Calculated properties

Calculations on PdNiSi4 (R-3m) with GGA-PBEsol yield a ΔHf of -0.35 eV/atom.

Calculations on CoMnVN3 (Cm) with r2SCAN meta-GGA yield a ΔHf of -0.57 eV/atom.

With GGA-PBEsol, we obtain for trigonal HfTiCAs (P3m1) a ΔHf of -0.79 eV/atom.

With r2SCAN+rVV10, we obtain for rhombohedral Be2Zr3C4 (R-3m) a ΔHf of -0.74 eV/atom.

Experiment gives MnKCl3 (phase not stated) a formation enthalpy of -223.4 kcal/mol, or -1.938 eV/atom (298 K, solution calorimetry). With r2SCAN+U, we obtain for tetragonal MnKCl3 (P4/mbm) a ΔHf of -1.90 eV/atom.

Calculations on trigonal CdSb2Br2 (P-3m1) with rev-vdW-DF2 yield a ΔHf of -0.48 eV/atom.

Calculations on tetragonal Na2CsBP2 (I4/mmm) with r2SCAN+rVV10 yield a ΔHf of -0.53 eV/atom.

Experimentally, BaSe (Fm-3m) has a formation enthalpy of -89 kcal/mol (298.15 K). With GGA-PBEsol, we obtain for rock-salt BaSe (Fm-3m) a ΔHf of -2.07 eV/atom.

Calculations on hexagonal Os3TcY2 (P63/mmc) with r2SCAN meta-GGA yield a ΔHf of -0.30 eV/atom.

Calculations on orthorhombic WFeCsO5 (C2221) with GGA-PBE yield a ΔHf of -1.93 eV/atom.

With r2SCAN meta-GGA, we obtain for rhombohedral CaCs4F6 (R-3c) a ΔHf of -3.24 eV/atom.

Calculations on triclinic AgLiTe2F10 (P-1) with HSE06+D3 yield a ΔHf of -2.13 eV/atom.

As measured, BeF2 (phase not stated) has a formation enthalpy of -1027 kJ/mol (298 K). Calculations on cubic BeF2 (F-43m) with GGA-PBE yield a ΔHf of -3.21 eV/atom.

In the lab, Pt2V (Immm) shows a formation enthalpy of -111.6 kJ/mol (direct synthesis calorimetry at 1473 K). Calculations on MoPt2-type Pt2V with SevenNet-l3i5 (machine-learned potential) yield a ΔHf of -0.56 eV/atom.

With PBE+D3(BJ), we obtain for trigonal ordered WS1.5Se0.5 (P3m1) a ΔHf of -0.85 eV/atom.

In experiments on TiO2 (tetragonal (γ)), the formation enthalpy is -944 kJ/mol (298 K). Calculations on baddeleyite TiO2 with r2SCAN+rVV10 yield a ΔHf of -3.35 eV/atom.

With r2SCAN meta-GGA, we obtain for ZrBe2 (Fd-3m) a ΔHf of -0.11 eV/atom.

Calculations on cubic PbYK (F-43m) with HSE06 hybrid DFT yield a ΔHf of -0.07 eV/atom.

With r2SCAN+D4, we obtain for ZrTiS4 (P2/m) a ΔHf of -1.64 eV/atom.

Calculations on rhombohedral NiLi3Si (R3m) with r2SCAN meta-GGA yield a ΔHf of -0.30 eV/atom.

Calculations on hexagonal Be3ThLa2Si3 (P63/mmc) with r2SCAN+rVV10 yield a ΔHf of -0.64 eV/atom.

In experiments on Na2Fe2O4 (phase not stated), the formation enthalpy is -1330.5 kJ/mol (298 K). With r2SCAN+U, we obtain for monoclinic FeNaO2 (Cc) a ΔHf of -1.78 eV/atom.

Calculations on orthorhombic VTiO4 (Pca21) with r2SCAN meta-GGA yield a ΔHf of -2.87 eV/atom.

With r2SCAN+D4, we obtain for triclinic Nb2TiBr6 (P-1) a ΔHf of -1.14 eV/atom.